First-principles data

## SrCrO4 (I4_1/a), O_i center
r²SCAN with HSE06 band edges results
remark: further charges may be stable
E_CBM - E(2+/0): 2.46 eV
E(0/2-) - E_VBM: 3.30 eV
E_CBM - E(0/2-): 0.55 eV

## Gd12Al20O47S(1-11) (P1)
r2SCAN results
γ_surf: 1.43 J/m²

## Sc2Hf2C3Cl2 (P-3m1), gap: HSE06, wavelength: 193, period: 100, width: 30, height: 150
r²SCAN, with independent particles results
film RI at 193 nm: 2.15
extinction coefficient k of the film at 193 nm: 1.39

## NiPt (Amm2), +1% uniaxial strain along [001]
WC results
mean density of states in a window of roughly ±0.2 eV centred on E_F: 1.701 states/eV per atom
spin polarization P close to the Fermi level: -68.37 %
max. atomic spin moment m_s: 0.827 Bohr magnetons
expt.: unstrained Ni0.5Pt0.5 (alloy, Fm-3m): ordered moment 0.28 μB (for Ni, magnetic diffuse neutron scattering)

## MgSb2Te4 (R-3m)
r²SCAN+rVV10 results
average on-site harmonic force constant for magnesium: 47 N/m
average on-site harmonic force constant for antimony: 73 N/m
average on-site harmonic force constant for tellurium: 67 N/m

## Zr2CoPd (C2/m)
r2SCAN results
remark: metallic, and in good metals electrons carry most of the heat
B/G: 3.48
longitudinal speed of sound: 4.84 km/s
shear sound velocity: 2.20 km/s
Debye velocity: 2.48 km/s
T_D: 284 K
theoretical minimum κ_L: 0.76 W m-1 K-1

## SrCuH3 (Cmc2_1)
r²SCAN+SOC results
valence-band spin-splitting energy: 0.00 meV
magnitude of the conduction-band spin splitting: 0.00 meV

## Ag3Sn on a Si(111) substrate
r²SCAN with HSE06 band edges results
remark: this method failed its lab check
electron barrier height: 0.69 eV
hole barrier height: 0.42 eV

## MnAg2Au6 (C2/m)
r2SCAN results
density of states at the Fermi level with spin-orbit coupling: 0.28 per eV per atom

## CuCd(SeO3)2 (P2_1/c)
revPBE results
remark: it relaxed far from the starting structure
formation energy: -0.72 eV atom⁻¹

## TiNbMo (Fmm2)
r2SCAN results
unscreened Drude plasma energy: 5.64 eV
minimum Drude plasma frequency over polarization directions: 5.07 eV
energy of the lowest plasmon mode: 10.55 eV
−ε_1/ε_2 at 633 nm: 0.20
percentage of solar radiation absorbed by an opaque slab: 32 %
luminous transmittance of a 10 nm thick film: 18 %

## face-centered cubic Ho
r2SCAN results
ratio of absorption cross-section to particle volume for a small sphere suspended in water at wavelengths of 400 to 700 nm: 19 μm²/μm³
ratio of absorption cross-section to particle volume for a small sphere suspended in water at wavelengths of 700 to 1350 nm: 6.2 μm²/μm³

## cubic C(100)/SrSiO3(11-1) stack
r²SCAN+rVV10 results
work of separation: 0.754 J/m²
shortest interatomic distance across the interface: 1.22 Å
interface dipole (ID): 0.189 eV

## WMo3 (Cmmm)
PET-MAD-S 1.6 (machine-learned potential) results
lowest optical-branch frequency at the BZ center (negative for an imaginary mode): 91.86 cm⁻¹

## LiSbP4O12 (C2/c)
r2SCAN results
energy above the hull (EAH): 0.0 meV per atom
E_coh: 5.09 eV atom⁻¹
mass per unit volume: 3.27 g/cm3
ΔH_f (incl. SOC): -2.207 eV atom⁻¹

## rhombohedral Bi2Te3 (R-3m), holes
r²SCAN+SOC results
remark: The undoped crystal's own electrons and holes change the coefficient by 10 μV/K or more up to 10¹⁹ per cm³ at 300 K, up to 10²⁰ at 600 K and up to 10²⁰ at 900 K, and the second set's often at heavier doping and lower temperature too. Those values hang on the gap, and on giving electrons and holes the same relaxation time. r2SCAN usually makes a gap too narrow. HSE06 gives these bands a gap of 0.09 eV
Seebeck coefficient at 300 K and a carrier concentration of 1e+18 cm⁻³: 88 μV K⁻¹
Seebeck coefficient at 300 K and a carrier concentration of 1e+19 cm⁻³: 226 μV K⁻¹
Seebeck coefficient at 300 K and a carrier concentration of 1e+20 cm⁻³: 112 μV K⁻¹
Seebeck coefficient at 300 K and a carrier concentration of 1e+21 cm⁻³: 37 μV K⁻¹

## amorphous Si67N33 (mass density 2.327 g cm⁻³)
r²SCAN+rVV10 results
remark: a learned potential made the glass
pressure: -5.8 GPa

## SrGeS2 (Pm)
r2SCAN results
Ge–S nearest-neighbor distance: 2.28 Å
Sr–S nearest-neighbor distance: 2.98 Å

## Sr2EuMoO6 (P2_1/c)
r2SCAN results
Sr 4d contribution to N(E_F) in states per eV per Sr atom: 0.017
Eu 5d contribution to N(E_F) in states per eV per Eu atom: 0.065
Eu 4f contribution to N(E_F) in states per eV per Eu atom: 2.31
Mo 4d contribution to N(E_F) in states per eV per Mo atom: 0.41
O 2p contribution to N(E_F) in states per eV per O atom: 0.038

## TlAgI2 (I4/mcm)
r²SCAN+rVV10 results
highest lattice vibrational frequency: 133 cm⁻¹
DOS-weighted average phonon frequency ω_av: 62 cm⁻¹
θ_D (from mean phonon frequency): 119 K
maximum phonon gap width Δω_max: 0 cm⁻¹
zero-point energy: 11.5 meV per atom
gravimetric heat capacity at constant volume (298 K): 0.175 kJ/(kg K)

## C16H24CoKO10 (R3)
HSE06 results
computed bandgap: 5.58 eV

## CaAsP2 (P-1)
r2SCAN results
B/G: 1.70
longitudinal speed of sound: 5.21 km/s
shear sound velocity: 2.99 km/s
Debye velocity: 3.32 km/s
T_D: 356 K
theoretical minimum κ_L: 0.81 W m-1 K-1

## AgAsF6 (R-3)
r2SCAN results
frequency of the most intense IR-active phonon: 658 cm⁻¹
I_IR of the strongest band: 685 km/mol
IR intensity summed over all modes: 1584 km/mol
maximum polar-mode LO frequency ω_LO: 728 cm⁻¹

## EuHCl (P4/nmm), T = 600 K
r2SCAN results
third- to second-order force ratio F_3/F_2 in percent at classical thermal displacements: 29
percent of heat-carrying phonon scattering due to four-phonon processes: 13
percentage contribution of tunneling to thermal conductivity: 7